Simulation summary

Q: What does HSE give for PbCd2STe2 in Imm2, orthorhombic?
A: The V/N is 35.3 A^3/atom.

Task: estimate the DFT-LDA result for HfTaGa in Ima2, orthorhombic.
Answer: V/N 17.2 A^3/atom

Task: estimate the SevenNet-l3i5 (machine-learned potential) result for HfTiNbCu in P4mm, tetragonal (remark: doubtful: it relaxed to a cell whose proportions differ from the given one's by over 8%).
Answer: V/N 17.3 A^3/atom

Task: estimate the r²SCAN+U result for V4O3F9 in P1, triclinic.
Answer: V/N 12.6 A^3/atom

Task: estimate the GGA-PBEsol result for YNi3Si2 in Cmmm, orthorhombic.
Answer: V/N 13.4 A^3/atom

Task: estimate the r²SCAN+U result for Ca3ZnCoO6 in C2/c.
Answer: V/N 11.3 A^3/atom

Q: What does DFT-LDA give for RbAgHgS2 in I-4m2, tetragonal?
A: The V/N is 23.0 A^3/atom.

Task: estimate the r²SCAN result for Cu2VBr5 in I4/m, tetragonal.
Answer: V/N 24.0 A^3/atom

Task: estimate the r²SCAN result for CoUS3 in Pnma, orthorhombic.
Answer: V/N 18.0 A^3/atom

Task: estimate the r²SCAN+rVV10 result for Li3Sm3ZrSe8 in R-3m.
Answer: V/N 24.6 A^3/atom

Experimentally, C14H24Br3CoN4 (P-1) has a volume of 9.76 Å³/atom (100 K, diffraction).
Task: estimate the r²SCAN+rVV10 result for C14H24Br3CoN4 in P-1, triclinic.
Answer: V/N 9.4 A^3/atom

Task: estimate the r²SCAN result for La2Pt6Al in R-3m.
Answer: V/N 19.0 A^3/atom

Task: estimate the r²SCAN+D3(BJ) result for TiPt2S6 in R-3, rhombohedral (at 1.5 GPa).
Answer: V/N 18.5 A^3/atom

Q: What does MACE-MPA-0 (machine-learned potential) give for In2AlPAs2 in Cm, monoclinic?
A: The V/N is 26.3 A^3/atom.

In experiments on C4H16Cl4CuN6 (C2/c), the volume is 11.14 Å³/atom (293 K, diffraction).
Task: estimate the r²SCAN+rVV10 result for C4H16Cl4CuN6 in C2/c.
Answer: V/N 10.4 A^3/atom

Task: estimate the r²SCAN result for Mg2TiSiN4 in Pm, monoclinic.
Answer: V/N 11.5 A^3/atom

Q: What does r²SCAN give for Sr2Au6Al in Fm-3m, cubic?
A: The V/N is 22.2 A^3/atom.

Task: estimate the HSE result for AuGaSnSe4 in I-4, tetragonal.
Answer: V/N 26.9 A^3/atom

Task: estimate the r²SCAN result for Hf2MnFe3 in R-3m, rhombohedral (remark: doubtful).
Answer: V/N 14.6 A^3/atom

Task: estimate the GGA-PBEsol result for TaAg2Cu3 in P4mm, tetragonal (at 16 GPa).
Answer: V/N 13.0 A^3/atom

Task: estimate the r²SCAN result for Ti2Au6Al in P4_2/mnm, tetragonal.
Answer: V/N 16.8 A^3/atom

Task: estimate the r²SCAN result for VBe2C2 in P-3m1, trigonal.
Answer: V/N 7.6 A^3/atom

Task: estimate the r²SCAN result for Pt4In in Imma, orthorhombic.
Answer: V/N 16.3 A^3/atom

Q: What does r²SCAN give for Ca2Te3O8 in C2/c, monoclinic?
A: The V/N is 18.6 A^3/atom.

Task: estimate the r²SCAN result for Mn21Ga2C6 in C2, monoclinic.
Answer: V/N 11.1 A^3/atom

Task: estimate the r²SCAN result for MgCoZn11 in C2/m, monoclinic.
Answer: V/N 14.5 A^3/atom

Q: What does GGA-PBEsol give for YCuSnS3 in Ama2?
A: The V/N is 20.7 A^3/atom.

Task: estimate the BEEF-vdW result for Pb2CdSnS4 in P4mm, tetragonal.
Answer: V/N 26.0 A^3/atom

Task: estimate the r²SCAN result for AcPuO5H in C2/c, monoclinic.
Answer: V/N 14.3 A^3/atom

Q: What does HSE give for CsNaBi2Ti4O12 in Amm2, orthorhombic (-1.5% biaxial strain in the (001) plane)?
A: The V/N is 14.0 A^3/atom.

Task: estimate the r²SCAN+rVV10 result for RbZnScSe3 in Cmcm, orthorhombic.
Answer: V/N 26.0 A^3/atom

In experiments on Mg3Si4O10(OH)2 (P-1), the volume is 10.12 Å³/atom (diffraction).
Task: estimate the r²SCAN+rVV10 result for Mg3Si4O10(OH)2 in P-1, triclinic.
Answer: V/N 10.6 A^3/atom